Within RPBE, cobalt chromite spinel (remark: of the electrons alone, at long wavelengths) is found to have a RI of 3.21 and a birefringence of 0.000. wurtzite GaN (P63mc) (on the r2SCAN structure) was studied in r2SCAN with independent particles and r2SCAN's gap, at long wavelengths, where its RI equals 2.32 and its birefringence equals 0.0298. Experiment gives it a refractive index of 2.33 (hexagonal, at 1240 nm, at 1 eV). α-lithium orthoborate was studied in HSEsol (remark: of the electrons alone, at long wavelengths), where its RI equals 1.58 and its birefringence equals 0.0670. chalcopyrite cadmium germanium phosphide (I-42d, No. 122) was studied in revPBE (remark: of the electrons alone, at long wavelengths), where its RI equals 3.59 and its birefringence equals 0.0806. When CdGeP2 (I-42d) is measured, the refractive index is 3.15 (chalcopyrite, at 10600 nm) and the size of the birefringence is 0.0551 (at 850 nm, optically positive, prism).